First-principles data

CuAu-type InGaP₂, biaxially strained by +2% in the (001) plane / DFT-PBEsol / aggregate compressional wave velocity VP: 5.214 km s⁻¹ / transverse sound velocity vt of the polycrystalline aggregate: 2.975 km s⁻¹ / elastic-constant Debye temperature TD: 345.6 K
AlBAs₂ in P4̄m2, biaxially strained by -1% in the (001) plane / DFT-PBEsol / aggregate compressional wave velocity VP: 6.472 km s⁻¹ / transverse sound velocity vt of the polycrystalline aggregate: 3.770 km s⁻¹ / elastic-constant Debye temperature TD: 477.7 K
CuNiAl₂ in Fm3̄m / PET-OMAD-S (machine-learned potential) / aggregate compressional wave velocity VP: 5.813 km s⁻¹ / transverse sound velocity vt of the polycrystalline aggregate: 2.783 km s⁻¹ / elastic-constant Debye temperature TD: 404.4 K
zinc aluminate spinel / PET-OMat-S (machine-learned potential) / aggregate compressional wave velocity VP: 8.605 km s⁻¹ / transverse sound velocity vt of the polycrystalline aggregate: 4.857 km s⁻¹ / elastic-constant Debye temperature TD: 752.4 K
Pd in Fm-3m, at 2 GPa / PET-OMAD-S (machine-learned potential) / aggregate compressional wave velocity VP: 4.619 km s⁻¹ / transverse sound velocity vt of the polycrystalline aggregate: 1.697 km s⁻¹ / elastic-constant Debye temperature TD: 235.7 K [measured: Pd (Fm-3m) at ambient pressure: longitudinal speed of sound = 4.599 km/s (298 K, quasi-isotropic); Pd (fcc, Fm-3m) at ambient pressure: transverse speed of sound = 1900 m/s, Debye temperature = 275 K (calorimetric, approximate)]
caesium auride in Pm3̄m, biaxially strained by +1% in the (001) plane / DFT-PBEsol / aggregate compressional wave velocity VP: 1.832 km s⁻¹ / transverse sound velocity vt of the polycrystalline aggregate: 1.032 km s⁻¹ / elastic-constant Debye temperature TD: 103.5 K [measured: unstrained CsAu (CsCl type, Pm-3m): Debye temperature = 72 K (from Moessbauer data, at 1 bar, Au-197 Moessbauer)]
rock-salt HfN in Fm-3m, at 12 GPa / PET-OMAD-S (machine-learned potential) / aggregate compressional wave velocity VP: 6.056 km s⁻¹ / transverse sound velocity vt of the polycrystalline aggregate: 3.489 km s⁻¹ / elastic-constant Debye temperature TD: 520.8 K [measured: HfN (NaCl type, Fm-3m) at ambient pressure: Debye temperature = 291 K (298 K, diffraction, X-ray Debye-Waller factors)]
AlBP₂ in P3m1, +1.5% [11̄00] uniaxial strain / DFT-PBEsol / aggregate compressional wave velocity VP: 8.742 km s⁻¹ / transverse sound velocity vt of the polycrystalline aggregate: 5.213 km s⁻¹ / elastic-constant Debye temperature TD: 683.0 K
Na₂BrCl in P4/mmm / DFT-PBE / aggregate compressional wave velocity VP: 3.791 km s⁻¹ / transverse sound velocity vt of the polycrystalline aggregate: 2.178 km s⁻¹ / elastic-constant Debye temperature TD: 244.7 K
InB₃P₄ in P4̄3m / DFT-PBEsol / aggregate compressional wave velocity VP: 7.705 km s⁻¹ / transverse sound velocity vt of the polycrystalline aggregate: 4.492 km s⁻¹ / elastic-constant Debye temperature TD: 606.9 K
TiNb3H8 in Pm-3m / DFT-PBEsol / aggregate compressional wave velocity VP: 6.747 km s⁻¹ / transverse sound velocity vt of the polycrystalline aggregate: 3.488 km s⁻¹ / elastic-constant Debye temperature TD: 594.0 K
YAlN₂ in P3m1, biaxially strained by -1% in the (0001) plane / DFT-PBEsol / aggregate compressional wave velocity VP: 6.787 km s⁻¹ / transverse sound velocity vt of the polycrystalline aggregate: 3.089 km s⁻¹ / elastic-constant Debye temperature TD: 430.5 K
Ti₃Sb in Pm3̄n / PET-OMAD-S (machine-learned potential) / aggregate compressional wave velocity VP: 4.959 km s⁻¹ / transverse sound velocity vt of the polycrystalline aggregate: 2.357 km s⁻¹ / elastic-constant Debye temperature TD: 306.4 K [measured: Debye temperature = 251 K (polycrystal, calorimetric, T³ term of the low-temperature heat capacity)]
galena (PbS) in Fm-3m, at 2 GPa / DFT (LDA) / aggregate compressional wave velocity VP: 3.864 km s⁻¹ / transverse sound velocity vt of the polycrystalline aggregate: 2.108 km s⁻¹ / elastic-constant Debye temperature TD: 242.2 K [measured: PbS (Fm-3m) at ambient pressure: longitudinal speed of sound = 3450 m/s (300 K, ultrasonic pulse-echo); PbS (NaCl type, Fm-3m) at ambient pressure: transverse speed of sound = 1.91 km/s; PbS (cubic, Fm-3m) at ambient pressure: Debye temperature = 227 K (single crystal)]
B2 TiOs in Pm3̄m / PET-OMAD-S (machine-learned potential) / aggregate compressional wave velocity VP: 5.338 km s⁻¹ / transverse sound velocity vt of the polycrystalline aggregate: 2.941 km s⁻¹ / elastic-constant Debye temperature TD: 401.7 K
calcium boride in Pm3̄m / DFT-PBEsol / aggregate compressional wave velocity VP: 10.35 km s⁻¹ / transverse sound velocity vt of the polycrystalline aggregate: 5.835 km s⁻¹ / elastic-constant Debye temperature TD: 895.2 K [measured: Debye temperature = 700 K (diffraction, x-ray)]